DFT results

NbSe₂ (niobium selenide) (space group R3m) / v2-sregTM / density of electronic states g(E) within roughly 0.4 eV on either side of the Fermi level 0.619 states/eV per atom
Ti-Mn-Co compound TiMnCo (space group Imma) / DFT (r2SCAN) / average Bader charge of Ti 1.22 e / average Bader charge of Mn -0.32 e / average Bader charge of Co -0.90 e
Sc₁₆Ge₁₅MoO₅₆ (space group R-3m) / DFT (r2SCAN) (remark: the magnetic order is undecided) / net spin moment 0.02 Bohr magnetons per atom
Na₂PdH₂ (sodium palladium hydride) (space group I4/mmm) / DFT (r2SCAN) (remark: metallic, and in good metals electrons carry most of the heat) / Pugh's ratio B/G 1.52 / speed of sound (longitudinal) 3.96 km s⁻¹ / shear sound velocity 2.35 km s⁻¹ / mean sound velocity vm 2.60 km s⁻¹ / Debye temperature θD 320 K / minimum lattice contribution to the thermal conductivity 0.82 W/(m·K)
KAg₂NbBr₈ (potassium silver niobium bromide) (space group P-1) / r2SCAN+rVV10 / Vzz(Nb) 4.52 ×10²¹ V/m² / EFG asymmetry (Nb) 0.22 / absolute value of eQV_zz/h at the niobium nucleus 35.0 MHz / highest-frequency Nb NQR line 5.81 MHz
Tl₂S (thallium sulfide) (space group P6₃/mmc) / DFT (r2SCAN) / mean atomic volume 31.7 Å3/atom; vs measured: Tl2S (R3): volume = 28.91 Å³/atom (diffraction)
Sr₂InGeS₅ (space group Cmc2₁) / DFT (r2SCAN) / ρλ along the worst axis 956 ×10⁻¹⁶ Ω m²
KFe(HPO₃)₂ (space group P6₃mc) / hybrid DFT (HSE06) / calculated direct gap Eg^dir 3.75 eV
YScC (yttrium scandium carbide) (space group P2/m) / DFT (r2SCAN) / lowest zone-centre optic mode frequency (negative when imaginary) 123.2 1/cm
Sc₄OsCl₄ (scandium osmium chloride) (space group C2/c) / DFT (r2SCAN) / heat of formation -1.70 eV atom⁻¹
Na₂Ag₂NiCl₆ (sodium silver nickel chloride) (space group C2/m) / r2SCAN+U+rVV10 / average Bader charge of Na 0.87 e / average Bader charge of Ag 0.62 e / average Bader charge of Ni 1.17 e / average Bader charge of Cl -0.69 e
CsEuZnO₃ (cesium europium zinc oxide) (space group Cmcm) / DFT (r2SCAN) / average atomic basin volume of cesium from Bader analysis 35.0 Å3 / average atomic basin volume of europium from Bader analysis 15.8 Å3 / average atomic basin volume of zinc from Bader analysis 10.8 Å3 / average atomic basin volume of oxygen from Bader analysis 17.0 Å3